GeMgP₂ [I4̄2d] was studied in DFT-PBEsol, where its lowest optical phonon at the zone centre (negative if imaginary) equals 98.64 cm⁻¹, its mean lattice thermal conductivity at 300 K equals 16.15 W/(m K), its lattice thermal conductivity across the c axis at 300 K equals 15.71 W/(m K), its lattice thermal conductivity along the c axis at 300 K equals 17.03 W/(m K) and its mean lattice thermal conductivity at 300 K with a single isotope of each element equals 16.78 W/(m K). Ni₃O₆Pb [R3] was studied in r²SCAN+U, where its holes' least distance to the next band, among the states near their edge equals 0.00 eV, its hole mass in the lightest direction equals 3.33 mₑ, its hole mass in the heaviest direction equals 3.91 mₑ, its holes' distance to the next band at their edge equals 0.04 eV, its distance from the electrons' edge to the other spin's equals 0.54 eV and its distance from the holes' edge to the other spin's equals 0.04 eV. Within DFT-r2SCAN, interstitial O in Nb3Os [P4/mmm] is found to have a binding energy of one added O atom of 2.16 eV, a volume that one added O atom takes up of 8.9 Å³ and a change of the cell's net moment with one O atom added of 0.00 μB. Ca₂CuP₃Zn₂ [P6₃/mmc] was studied in DFT-PBE, where its volume equals 19 Å³ per atom. In experiments on Ca2CuP3Zn2 (P63/mmc), the volume is 19.04 Å³/atom (diffraction). Within AM05, 2H-SZn is found to have a lowest optical phonon at the zone centre (negative if imaginary) of 70.53 cm⁻¹. A (210) slab of PRhZr [Pnma] was studied in PET-MAD, on a structure that it relaxed and DFT didn't, where its adsorption energy of C by a learned potential, which relaxed the structure equals 2.43 eV, its adsorption energy of CH3 by a learned potential, which relaxed the structure equals 0.43 eV and its adsorption energy of C less that of CH3 by a learned potential, which relaxed the structure equals 2.00 eV. Cu₂MgSn [Fm3̄m] was studied in DFT-PBE, where its volume equals 17 Å³ per atom. Within rev-vdW-DF2, CdClO₂Tl [P3̄m1] is found to have a density of 6.89 g/cm³ and an energy above competing phases of 66 meV/atom. Ba₄Pt₅Si₃ [R3] was studied in DFT-PBE, where its formation energy equals -0.9 eV per atom. Within DFT-r2SCAN, Nb2HfC [P63/mmc] is found to have a density of states within about 0.2 eV of the Fermi level of 0.944 states/eV per atom. AsLiNiO₄ [Imma] was studied in DFT-r2SCAN, where its theoretical least direct gap equals 2.76 eV. F₂Pb [Fm3̄m] was studied in DFT-HSE06, where its theoretical least direct gap equals 5.85 eV. Experiment gives it a band gap of 5.0 eV (cubic). Within DFT-PBEsol, CsPbRh₃S₂ [R3̄m] is found to have a lowest plasma frequency of any direction of 0.47 eV, a highest plasma frequency of any direction of 2.11 eV, a root-mean-square Fermi velocity of 2.08 10⁵ m/s, a resistivity times mean free path of 36.1 10⁻¹⁶ Ω m², a resistivity times mean free path, along the best axis of 24.9 10⁻¹⁶ Ω m² and a resistivity times mean free path, along the worst axis of 368.6 10⁻¹⁶ Ω m². Within DFT-HSE06, rock-salt CaS is found to have a theoretical band gap of 3.4 eV. As measured, CaS (Fm-3m) has a band gap of 4.41 eV. Within G0W0 from r²SCAN, KPSZn₂ [I4mm] (gap: G0W0, wavelength: 589, thickness: 500) is found to have a theoretical band gap by G0W0 to which the spectrum is moved of 3.15 eV. InN₃Sc₂ [I4/mmm] was studied in SevenNet-l3i5+D3(BJ) (machine-learned potential), where its volume equals 12 Å³ per atom. AcTeBr [P4/nmm] was studied in r²SCAN+rVV10, where its density equals 7.29 g/cm³, its energy above competing phases equals 19 meV/atom and its cohesive energy equals 4.76 eV/atom. Within DFT-r2SCAN, F₆MgRa₂ [P3̄m1] is found to have a net magnetic moment of 0.0 μB per atom. Ca4MgRh6Sb6 [Im-3m] was studied in DFT-r2SCAN, where its net magnetic moment equals 0.0 μB per atom. Ba₂O₉SrTi₃ [P4mm] was studied in HSEsol, where its theoretical band gap equals 3.2 eV. B₅Ba₃O₁₅Tb₃ [P6₃mc] was studied in a learned potential, quasi-harmonic to first order, on a structure that the potential relaxed and DFT didn't, where its thermal expansion along c at 300 K by a learned potential equals 17.3 10⁻⁶/K. Within DFT-PBEsol, C₂MoTa [P3̄m1] is found to have a density of states within about 0.2 eV of the Fermi level of 0.561 states/eV per atom, a mean Fermi velocity of 3.946 10⁵ m/s, a shear modulus (Hill average) of 203.0 GPa, a Young's modulus (Hill average) of 506.7 GPa, an elastic constant C11 of 539.3 GPa and an elastic constant C12 of 149.2 GPa. A (100) slab of MgO₃Si [C2/m] (thickness t = 6.3 Å) was studied in DFT-PBE, where its surface energy equals 0.1 J/m². NiAs-type CuSn (-4.5% strain along [0001], no Poisson relaxation) was studied in r²SCAN+SOC, where its theoretical band gap equals 0.0 eV.